- TiTa3Si2 (space group Fmm2, No. 42): HSE electronic density of states near the Fermi level (within about 0.4 eV) 0.452 states/eV per atom
- Pb3Cu2SSe4 (space group R3m, No. 160): r²SCAN electronic density of states near the Fermi level (within about 0.2 eV) 0.448 states/eV per atom
- CdS (space group P6_3mc, No. 186), holes in the valence band: HSE06+SOC thermopower S with 1e+18 carriers/cm³ at 600 K 668 μV/K, thermopower S with 1e+19 carriers/cm³ at 600 K 470 μV/K, thermopower S with 1e+20 carriers/cm³ at 600 K 276 μV/K, thermopower S with 1e+21 carriers/cm³ at 600 K 110 μV/K
- NaClF2 (10-10) surface (space group R-3m, No. 166), 7.5 Å thick layer: GGA-PBEsol average nearest-neighbour interatomic distance 1.940 Å, height difference between the highest and lowest nuclei in the film 7.678 Å, shortest interatomic distance 1.762 Å
- tetragonal CHN, 2 GPa: HSE06+BSE E_b^exc of the direct-exciton ground state 3.577 eV, energy of the lowest optically active exciton 5.586 eV, n at 589 nm including e–h interaction 1.708
- Ir on amorphous HfSiO4: r2SCAN with HSE06 band edges (remark: a learned potential made the glass; doubtful) Schottky barrier Φ_p 3.609 eV
- TiAl2 (space group I41/amd): r²SCAN volume 16 A^3/atom; vs observed: TiAl2 (Cmmm): volume 16.09 Å³/atom (diffraction)
- LaNiCuGaSn (space group P4/nmm, No. 129): r²SCAN electric field gradient V_zz at Ga -1.27 ×10²¹ V/m², (V_xx − V_yy)/V_zz at the Ga site 0.00, size of the Ga NMR quadrupolar coupling C_Q 5.23 MHz, highest NQR transition frequency for Ga 2.62 MHz, electric field gradient V_zz at Sn -14.3 ×10²¹ V/m², (V_xx − V_yy)/V_zz at the Sn site 0.00
- C10H8Cl4O6Pb (space group C2/c, No. 15), N(O) center, site (0.12, 0.09, 0.71), multiplicity 8, Wyckoff letter f: DD-RSH-CAM (1+/0) thermodynamic transition level above the valence band edge 1.46 eV, (1+/0) thermodynamic transition level below the conduction band edge 5.17 eV, (0/1-) thermodynamic transition level above the valence band edge 3.22 eV, (0/1-) thermodynamic transition level below the conduction band edge 3.41 eV
- δ-Pd2Al3: optPBE-vdW lowest ω_opt(Γ) (< 0 if imaginary) 132.1 cm-1
- CsCaMnCl6 (space group C2, No. 5): HSE12 (remark: doubtful) m_h* (harmonic average over directions) 7.162 m_0
- CsNaS (space group P-6m2, No. 187): GGA-PBEsol static dielectric constant 12